crystal, space group, case, functional, remark, result, experimental value
Zr2Ni3P3, Pnma, -, r²SCAN, -, bulk modulus B 184 GPa, -
GeIrP, #31, -, r²SCAN + spin-orbit coupling, "The undoped crystal's own electrons and holes change the coefficient by 10 μV/K or more up to 10¹⁸ per cm³ at 300 K, up to 10¹⁹ at 600 K and up to 10²⁰ at 900 K, and the second set's often at heavier doping and lower temperature too. Those values hang on the gap, and on giving electrons and holes the same relaxation time. r2SCAN usually makes a gap too narrow. HSE06 gives these bands a gap of 0.45 eV", intrinsic Seebeck coefficient along the c axis at room temperature 330 μV K⁻¹; intrinsic Seebeck coefficient along the c axis at 600 K 302 μV K⁻¹; intrinsic Seebeck coefficient along the c axis at 900 K 290 μV K⁻¹, -
Sb4SnTe7, #164, -, OFR2, doubtful: the gap is so narrow that the bands may be inverted, harmonic average of the effective mass of holes over crystal directions 0.081 m_0, -
CMn3Ta3, #109, -, r²SCAN, -, calculated E_gap with SO coupling 0.00 eV, -
Al5O15P3, #5, -, r²SCAN, -, ρ_calc 2.64 g/cm3; formation energy ΔEcp relative to the most competing phases 52 meV per atom; E_coh 5.98 eV atom⁻¹, -
arsenic(III) oxide (As2O3), #186, at a pressure of 12 GPa, GGA-PBEsol, -, volume 10.3 Å3/atom, "As2O3 (P21/c) at ambient pressure: volume = 16.25 Å³/atom (100 K, diffraction)"
As2Te3 (001)/InGaZnO4 (11-20), -, -, r²SCAN+rVV10, -, work of separation 0.44 J m⁻²; closest atomic contact across the interface 1.84 Å; interface dipole -0.23 eV, -
La2MgO6Pd, #148, -, r²SCAN, -, average second-order on-site IFC of La atoms 170 N/m; average second-order on-site IFC of Mg atoms 191 N/m; average second-order on-site IFC of Pd atoms 643 N/m; average second-order on-site IFC of O atoms 181 N/m, -
Ge2O6Sn, #162, -, HSE06, -, heat of formation -1.67 eV atom⁻¹, -
3R-tungsten diselenide, #160, "Se monovacancy, 3a site at (0, 0, 0.25)", r²SCAN+rVV10 with HSE06 band edges, -, number of unpaired electrons in the 0 charge state 0.00; number of unpaired electrons in the -1 charge state 1, -
Rb3Tb2Te6Tm, #12, -, r²SCAN+rVV10, -, valence-band separation Ev1 − Ev2 0.00 eV, -
CdCs2I6Sr, #87, -, r²SCAN+rVV10, -, heat of formation -1.50 eV atom⁻¹, -